First-principles data

LiVOsPb [F-43m] was studied in r2SCAN, where its average volume per atom equals 15.5 Å³/atom.
BaPtH₄ [#71] was studied in r2SCAN, where its average volume per atom equals 14.2 Å³/atom.
ScTiZnGa [#216] was studied in r2SCAN, where its average volume per atom equals 17.0 Å³/atom.
Within LDA, ordered Cs₀.₂Rb₀.₈I₀.₄Cl₀.₆ [#71] is found to have an average volume per atom of 38.9 Å³/atom.
magnesium tellurite (MgTeO₃) [#62] was studied in r2SCAN, where its average volume per atom equals 12.1 Å³/atom.
Within r²SCAN+U+rVV10, RbMgCo₂Br₈ [#2] is found to have an average volume per atom of 29.1 Å³/atom.
Within PET-OMAD-S (machine-learned potential), BaCd₂P₂ [#164] is found to have an average volume per atom of 24.8 Å³/atom.
Within r2SCAN, GdRh [Pm-3m] is found to have an average volume per atom of 20.5 Å³/atom. Experimentally, GdRh (Pm-3m) has a volume of 20.27 Å³/atom (diffraction).
InSbS2 [P4/mmm] was studied in r2SCAN, where its average volume per atom equals 23.3 Å³/atom.
Within r2SCAN, HfCu₆Zn₆ [#71] is found to have an average volume per atom of 13.3 Å³/atom.
Within r²SCAN+rVV10, Sb₄S₃ [#166] is found to have an average volume per atom of 26.4 Å³/atom.
IrPt₂Fe [#47] was studied in PBEsol (remark: not the ground state), where its average volume per atom equals 14.0 Å³/atom.
Within r2SCAN, ZrSi₂C₃ [#44] is found to have an average volume per atom of 12.1 Å³/atom.
Within WC, rock-salt magnesium selenide (-1% isotropic strain within the (001) plane) is found to have an average volume per atom of 20.0 Å³/atom.
Within SCAN, Ba₂BiInS₅ [#36] is found to have an average volume per atom of 27.6 Å³/atom. As measured, it has a volume of 27.36 Å³/atom (293 K, diffraction).
ordered Y₂CoNi₃Si₀.₅Ge₃.₅ [#121] was studied in r2SCAN, where its average volume per atom equals 15.6 Å³/atom.
Within r²SCAN+rVV10, In4SnSe8 [R3m] is found to have an average volume per atom of 26.9 Å³/atom.
Ca₄NiPt₃Ga₂ [#8] was studied in PET-OMat-S (machine-learned potential), where its average volume per atom equals 21.2 Å³/atom.
Ba4Sn3Ge9 [Cm] (+1.6% uniaxial strain along [001]) was studied in HSE06, where its average volume per atom equals 26.6 Å³/atom.
Within r2SCAN, Ag₂BeSiS₄ [#82] is found to have an average volume per atom of 19.1 Å³/atom.
Within r2SCAN, LiTiNiAl [#216] is found to have an average volume per atom of 12.8 Å³/atom.
ordered Ta₀.₅Nb₀.₅WMo₄ [#2] was studied in vdW-DF2, where its average volume per atom equals 17.2 Å³/atom.
ordered Hf₀.₅Zr₀.₅Ga [#109] was studied in PET-MAD-S 1.6 (machine-learned potential), where its average volume per atom equals 18.8 Å³/atom.
AsTe [#225] was studied in PBEsol, where its average volume per atom equals 25.0 Å³/atom.